Calculated properties

According to r2SCAN+rVV10, Cd₂TeI₂ [I4̄m2] has a hole mass in the heaviest direction of 1.35 mₑ, a holes' distance to the next band at their edge of 0.00 eV, an electrons' least distance to the next band, among the states near their edge of 1.66 eV, a holes' least distance to the next band, among the states near their edge of 0.00 eV and a mean electron mass within the layers of 0.20 mₑ.
At the DFT (r2SCAN) level, Gd3Pd4Au2In3 [I4/mmm] shows a largest atomic moment of 7.07 μB, a magnetisation of 0.00 T and a size of the spin polarisation at Fermi level of 0.0 %.
According to PET-OMat-S+D3(BJ) (machine-learned potential), indium phosphide has a volume of 25.6 Å³ per atom. As measured, it has a volume of 25.41 Å³/atom (diffraction).
According to AMSET in r2SCAN with spin-orbit coupling, tetragonal TlSe [I4/mcm] (temperature: 300, carriers: electrons, doping: 19) has a Seebeck coefficient with 10¹⁹ electrons per cm³ at 300 K by AMSET of -224 μV/K.
At the VASP (PBEsol with hybrid band edges) level, the 4H polytype of SiC containing 10^20.26 Al dopant atoms/cm³ after 1700 °C growth in a 10^−1 bar hydrogen ambient with anion share 1 followed by annealing at 1200 °C (remark: hydrogen from H2 or its compound with the anion, whichever gives it the lower chemical potential) shows a log10 of the holes per cm³ of 17.63, a log10 of the compensating charge per cm³ of 18.46 and a supersaturation of 0.388 eV.
At the SevenNet-l3i5+D3(BJ) (machine-learned potential) level, a two-dimensional structure of In₆Se₅S [Cm] (1 layer) shows a cleavage energy of 0.27 J/m².
According to isotropic Eliashberg theory in PBEsol, Th₃PbSb₂ [P3̄m1] has a superconducting temperature by isotropic Eliashberg theory of 0.0 K.
According to MACE-MPA-0 (machine-learned potential), PtRhCu₂ [I4̄m2] has a shear modulus (Hill average) of 61.66 GPa, a Young's modulus (Hill average) of 165.8 GPa, an elastic constant C11 of 210.4 GPa, an elastic constant C12 of 156.2 GPa, an elastic constant C13 of 153.4 GPa and an elastic constant C33 of 253.1 GPa.
According to DFT (r2SCAN), KLi(N₃)₂ [I4/mcm] has a density of 1.77 g/cm³, an energy above competing phases of 41 meV/atom and a cohesive energy of 4.06 eV/atom.
At the r2SCAN+rVV10 level, Dy₃AgSiSe₇ [P6₃] (remark: 4f moments left out) shows a net magnetic moment of 0.00 μB per atom.
At the DFT (r2SCAN) level, MgZrN₂ [R3̄m] shows a formation energy of -1.60 eV per atom.
According to r2SCAN+U, NaFeRh2O8 [P2/c] (remark: the magnetic order is undecided) has a largest atomic moment of 3.77 μB, a magnetisation of 0.00 T, a size of the spin polarisation at Fermi level of 0.0 % and a lead of parallel spins over the best other order of -98 meV per magnetic atom.
According to PET-OMat-S (machine-learned potential), ZrTi₃O₈ [I4̄2m] has a volume of 10.6 Å³ per atom.
At the DFT (r2SCAN) level, Mg₃Ti₂O₇ [Cmc2₁] shows a volume of 10.1 Å³ per atom.
At the DFT-PBEsol level, Cs₂NaInF₆ [Fm3̄m] shows a bulk modulus of 39 GPa.
According to DFT-PBE, Li2ZnGe [F-43m] has a net magnetic moment of 0.00 μB per atom.
According to DFT-PBE, hexagonal close-packed osmium (at 6 GPa) has a bulk modulus of 437 GPa. Experiment gives Os (hcp, P63/mmc) at ambient pressure a bulk modulus of 373 GPa (298 K, annealed).
At the DFT-PBEsol level, Nb2Fe2SbAs [P-4m2] shows a mean electron effective mass of 0.29 electron masses.
At the r2SCAN+rVV10 level, GdTe₂O₅Cl [Pmma] shows a net magnetic moment of 0.00 μB per atom.
At the DFT (r2SCAN) level, monoclinic ReO2 [P21/c] shows a density of 11.14 g/cm³, an energy above competing phases of 86 meV/atom, a cohesive energy of 5.97 eV/atom and a states at Fermi level of 0.09 per eV per atom. When it is measured, the density is 11.4 g/cm³ (distorted rutile).
At the PET-MAD-S 1.6+D3(BJ) (machine-learned potential) level, a two-dimensional structure of InGaTe₂ (two layers, turned 180°, Te over Te) shows a binding energy of the two layers of 0.150 J/m².
According to MS2, the (010) surface of Sb₄SeTe₅ [C2/m] (4.2 Å film) (remark: doubtful: it includes the strain energy of another functional's geometry) has a surface energy of 0.20 J/m².
At the DFT-PBEsol level, HgCd₂S₃ [P3m1] shows a density of 5.763 g/cm³, a mean distance to the nearest neighbour of 2.531 Å, a lattice constant a of 4.141 Å, a lattice constant c of 10.12 Å and a mean distance from the Cd site to its 4 nearest neighbours of 2.529 Å.
At the r2SCAN+rVV10 with independent particles and G0W0's gap, at long wavelengths level, Hf2Ge2Te5Se [Cm] (gap: G0W0, wavelength: 1064, thickness: 500) shows a long-wave refractive index by independent particles of 3.60 and a long-wave birefringence by independent particles of 0.553.